Computed values

La2CoH2 (I4/mmm)
functional: DFT-PBE
formation energy: -0.3 eV/atom

ThFeB (I4_1md)
functional: DFT-r2SCAN
largest atomic moment: 2.14 μB
magnetisation: 0.00 T
size of the spin polarisation at Fermi level: 0.0 %
lead of parallel spins over the best other order: -147.9 meV per magnetic atom

Pt2Be3 (I4/mmm)
functional: r²SCAN+rVV10
density: 12.96 g/cm³
energy above competing phases: 36 meV/atom
cohesive energy: 5.43 eV/atom
states at Fermi level: 0.37 per eV per atom

Na2MnNiP2 (P4/nmm)
functional: DFT-r2SCAN
volume: 17 Å³/atom

SmCrTeO6 (P-31c)
functional: a test of r²SCAN+U's magnetic order (no splitting calculated)
mean altermagnetic splitting in HSE06: 0.000 eV

HfO2 (P3_221)
functional: PET-OMat-S (machine-learned potential)
remark: without LO-TO splitting
highest zone-center phonon frequency: 939 cm-1
lab value: HfO2 (P21/c): highest zone-centre phonon 773 cm⁻¹ (Raman scattering)

La2ZnO2I4 (P-4m2), temperature: 300
functional: Boltzmann equation in PET-MAD, on a structure that the potential relaxed and DFT didn't
mean lattice thermal conductivity at 300 K by the Boltzmann equation in a learned potential: 2.84 W/(m K)
lattice thermal conductivity in its best direction at 300 K by the Boltzmann equation in a learned potential: 4.18 W/(m K)
lattice thermal conductivity in its worst direction at 300 K by the Boltzmann equation in a learned potential: 0.14 W/(m K)
ratio of the best direction's lattice thermal conductivity to the worst's at 300 K by the Boltzmann equation in a learned potential: 29.25
mean lattice thermal conductivity with one isotope of each element at 300 K by the Boltzmann equation in a learned potential: 2.85 W/(m K)
mean width of the phonons, as a share of their frequency, at 300 K by the Boltzmann equation in a learned potential: 2.0 %

TiMnP (P-62m), spin-unpolarized
functional: DFT-r2SCAN
formation energy: -0.9 eV/atom

Pb2In2Te3 (R-3m)
functional: optB88-vdW
net magnetic moment: 0.0 μB/atom

B2O3 (P-62m)
functional: DFT-PBE
density: 0.82 g/cm³
cohesive energy: 6.75 eV/atom
lab value: B2O3 (amorphous): density 1.84 g/cm³ (commercial glass, from specific gravity); B2O3 (phase not stated): cohesive energy 6.467 eV per atom (heats of formation)

LiSbP2Se6 (P21/c)
functional: r²SCAN+rVV10
density: 4.52 g/cm³
energy above competing phases: 27 meV/atom
cohesive energy: 3.15 eV/atom

CsLuCl3 (P63/mmc)
functional: r²SCAN+rVV10
formation energy: -2.3 eV/atom

Na2LiAlF6 (Fm-3m)
functional: r²SCAN+rVV10
lowest optical vibration at Γ: -119 cm⁻¹
highest vibration at Γ, with the longitudinal shift: 731 cm⁻¹

griceite (LiF), at 12 GPa
functional: GLLB-SC
calculated smallest direct gap: 16.26 eV
lab value: LiF (Fm-3m) at ambient pressure: band gap 13.6 eV (direct)

zinc-blende CdTe (F-43m), +0.75% biaxial strain in the (111) plane
functional: Stillinger-Weber (force field)
volume: 35 Å³/atom
lab value: unstrained CdTe (F-43m): volume 34.01 Å³/atom (diffraction)

Yb2AlGe2 (P4/mbm)
functional: DFT-r2SCAN
density: 8.21 g/cm³
energy above competing phases: 0 meV/atom
cohesive energy: 3.79 eV/atom
states at Fermi level: 0.86 per eV per atom